DFT results

trigonal Y$_{3}$RuAl$_{3}$Sn$_{2}$ in P31m, neutral antisite Ru on the Al sublattice (RuAl), pure-element reservoirs, 27-atom supercell
functional: r2SCAN+rVV10+SOC
remark: doubtful: it includes the strain energy of another functional's geometry
E$_{f}$: 1.48 eV

trigonal BaPb$_{2}$(BO$_{3}$)$_{2}$ in P$\bar{3}$
functional: r2SCAN+rVV10
main component V$_{zz}$ of the EFG tensor at Ba: -12.1 ×10²¹ V/m²
η$_{Q}$(Ba): 0.00
magnitude of C$_{Q}$(Ba): 69.1 MHz
highest NQR transition frequency for Ba: 34.5 MHz
main component V$_{zz}$ of the EFG tensor at Pb: -35.4 ×10²¹ V/m²
η$_{Q}$(Pb): 0.00

Sr3Ca2Bi3 in P63/mcm
functional: r2SCAN+rVV10
magnitude of C$_{Q}$(Ca): 0.222 MHz
highest NQR transition frequency for Ca: 0.047 MHz
main component V$_{zz}$ of the EFG tensor at Bi: -19.5 ×10²¹ V/m²
η$_{Q}$(Bi): 0.05
magnitude of C$_{Q}$(Bi): 199 MHz
highest NQR transition frequency for Bi: 33.2 MHz

CuMnOSe in Pmmn
functional: r2SCAN+rVV10
density: 5.99 g cm⁻³
formation energy with respect to competing phases: 62 meV per atom
cohesive energy E$_{c}$: 4.35 eV atom⁻¹

monoclinic Fe$_{3}$Ir$_{2}$Pt$_{4}$Ni$_{3}$ in P2/m, with the lattice vectors of Fe$_{3}$Co$_{2}$Pt$_{4}$Ni$_{3}$
functional: GGA-PBEsol
near-Fermi-level density of states (DOS, window half-width ≈ 0.4 eV): 1.087 states/eV per atom
spin polarisation in the vicinity of the Fermi level: -12.76 %
maximum local spin moment: 2.920 μ_B

H as an interstitial at the interface of WSi2(110) on Si(001), 1.12×10¹⁴ per cm²
functional: r2SCAN meta-GGA
remark: an idealized interface; this method failed its lab check
interstitial energy in the silicon interior with respect to the main interface site: 1.93 eV
E$_{rel}$ of the interface interstitial vs. the main interface site: 0.00 eV
E(interstitial in WSi$_{2}$ bulk) − E(main interface site): 1.62 eV

monoclinic KNb(PO$_{4}$)$_{2}$ in C2/c
functional: r2SCAN meta-GGA
highest phonon frequency ω$_{max}$: 1293 1/cm
highest Γ-point LO phonon wavenumber: 1293 1/cm
first moment of the normalized phonon density of states: 472 1/cm
Θ$_{D}$ from the first moment of the phonon DOS: 905 K
maximum phonon gap: 202 1/cm
phonon zero-point energy E$_{ZP}$: 87.7 meV per atom

orthorhombic MnRh$_{6}$Zn$_{5}$ in Cmmm
functional: r2SCAN meta-GGA
heat of formation: -0.45 eV atom⁻¹

Ca contact on Ge (111)
functional: r2SCAN with HSE06 band edges
Schottky barrier Φ$_{n}$: 0.632 eV
Schottky barrier Φ$_{p}$: 0.0207 eV

tetragonal MgGa$_{4}$ in I4/m
functional: r2SCAN meta-GGA
density: 5.608 g cm⁻³
average nearest-neighbor distance ⟨d$_{NN}$⟩: 2.905 Å
length of lattice vector a: 6.683 Å
lattice constant c: 4.021 Å
mean bond length between the Ga site and its 12 nearest neighbours: 2.940 Å

CsCaInCl6 in P312
functional: r2SCAN+rVV10
magnitude of C$_{Q}$(Ca): 0.735 MHz
highest NQR transition frequency for Ca: 0.157 MHz
main component V$_{zz}$ of the EFG tensor at In: -0.59 ×10²¹ V/m²
η$_{Q}$(In): 0.00
magnitude of C$_{Q}$(In): 11.1 MHz
highest NQR transition frequency for In: 1.84 MHz

rhombohedral CoSc$_{2}$SnO$_{6}$ in R3
functional: r2SCAN+U
electron DOS mass m$_{de}$: 0.57 m_0
300 K effective density of conduction-band states N$_{C}$: 1.1e+19 cm^-3
energy offset of the next same-spin conduction band: 0.22 eV
valence-band hole effective mass: 40 m_0
m*$_{DOS}$,h: 32 m_0
effective valence band density of states (300 K): 4.5e+21 cm^-3

orthorhombic BaCaSn$_{2}$O$_{6}$ in Pmn2$_{1}$
functional: r2SCAN meta-GGA
average electron effective mass: 0.34 m_0

monoclinic Pd$_{8}$Ge$_{2}$Si in C2/m
functional: r2SCAN meta-GGA
Pd 4d PDOS per atom integrated over occupied states: 9.3
occupied Pd 4d band centre relative to E$_{F}$: -3.11 eV
Ge 4s PDOS per atom integrated over occupied states: 1.4
occupied Ge 4s band centre relative to E$_{F}$: -9.50 eV
Ge 4p PDOS per atom integrated over occupied states: 2.7
occupied Ge 4p band centre relative to E$_{F}$: -4.36 eV

tetragonal Cu$_{2}$AlBSe$_{4}$ in I$\bar{4}$, Si dopant on a B site (SiB)
functional: r2SCAN with HSE06 band edges
zero-phonon line (ZPL) for hole capture at q = -1: 1.41 eV
structural relaxation energy after a defect of charge -1 captures a hole: 0.39 eV
luminescence peak if a centre of charge -1 captures a hole radiatively: 1.02 eV
300 K emission peak width (FWHM) for capture of a VBM hole by the -1 charge state: 0.34 eV

orthorhombic SrCa(CO$_{3}$)$_{2}$ in Pmc2$_{1}$
functional: r2SCAN meta-GGA
B$_{0}$: 76 GPa

tetragonal thorium germanate (ThGeO$_{4}$) in I4$_{1}$/a
functional: r2SCAN meta-GGA
V/N: 12.8 A^3/atom
experimental value: ThGeO4 (I41/amd): volume 14.24 Å³/atom (diffraction)

monoclinic Na$_{2}$Co(CO$_{3}$)(SO$_{4}$) in P2$_{1}$
functional: r2SCAN+U
V/N: 12.8 A^3/atom

trigonal MgHg$_{2}$SSe$_{2}$ in P3m1
functional: r2SCAN meta-GGA
frequency of the lowest Γ-point optical mode (negative values denote imaginary frequencies): -86.72 1/cm

orthorhombic iron monoboride (FeB) in Cmcm, Zr dopant on a Fe site (ZrFe), sublattice concentration 1/12
functional: HSE06 hybrid DFT
near-Fermi-level density of states (DOS, window half-width ≈ 0.4 eV): 0.226 states/eV per atom
spin polarisation in the vicinity of the Fermi level: -22.80 %
total spin magnetic moment of the cell: 30.42 μ_B
maximum local spin moment: 3.037 μ_B

F-43m AlP(110) on I-42d CuGaSe2(110)
functional: HSE06 hybrid DFT
valence band discontinuity ΔE$_{v}$ (positive if higher in AlP): -0.69 eV

monoclinic YWN$_{3}$ in C2/c, Zr dopant on an Y site (ZrY), Wyckoff position 4e at (0, 0.09, 0.25)
functional: HSE06 hybrid DFT
trap level E$_{t}$ − E$_{v}$ (+/-): 3.16 eV
trap depth E$_{c}$ − E$_{t}$ (+/-): 0.22 eV

P21/m MoTe2(001) on F-43m BAs(110)
functional: r2SCAN+rVV10
remark: this method failed a lab check: work of separation
work per unit area to separate the interface into two free surfaces: 0.276 J m-2

Ba2Sr3Si7 in P-62m
functional: r2SCAN meta-GGA
calculated band gap: 0.00 eV

tetragonal LaPuCd$_{2}$Sb$_{2}$O$_{2}$ in P4mm
functional: r2SCAN meta-GGA
cohesive energy E$_{c}$: 4.28 eV atom⁻¹
density: 8.08 g cm⁻³
heat of formation with spin-orbit effects included: -1.765 eV atom⁻¹

tetragonal ordered Hf$_{0.5}$Zr$_{0.5}$Ag in P4mm
functional: MACE-MPA-0 (machine-learned potential)
remark: doubtful: it relaxed to a cell whose proportions differ from the given one's by over 8%
V/N: 19.8 A^3/atom

Na5VCl8 in Cmmm
functional: r2SCAN+U+rVV10
heat of formation: -1.91 eV atom⁻¹

rhombohedral YSc$_{2}$Mg$_{9}$ in R$\bar{3}$m
functional: r2SCAN meta-GGA
calculated band gap: 0.00 eV

θ-alumina, Al monovacancy (VAl)
functional: r2SCAN meta-GGA
trap level E$_{t}$ − E$_{v}$ (0/-): 0.45 eV
trap level E$_{t}$ − E$_{v}$ (-/2-): 1.16 eV

rhombohedral KScSeS in R3m
functional: HSE06 hybrid DFT
calculated minimum direct band gap: 3.28 eV
calculated SOC-corrected band gap: 2.33 eV
calculated smallest direct gap including spin–orbit coupling (SOC): 3.16 eV

hexagonal chromium dinitride (CrN$_{2}$) in P$\bar{6}$m2, at T = 600 K
functional: r2SCAN meta-GGA
a-axis lattice thermal conductivity of a single 100 nm grain: 44 W/m-K
intragrain lattice thermal conductivity along b for a grain size of 100 nm: 44 W/m-K
κ$_{L}$ along c in a single 100 nm grain: 55 W/m-K

orthorhombic Ag$_{4}$ZnGa in Pnma
functional: r2SCAN meta-GGA
ρλ along the worst axis: 15.2 ×10⁻¹⁶ Ω m²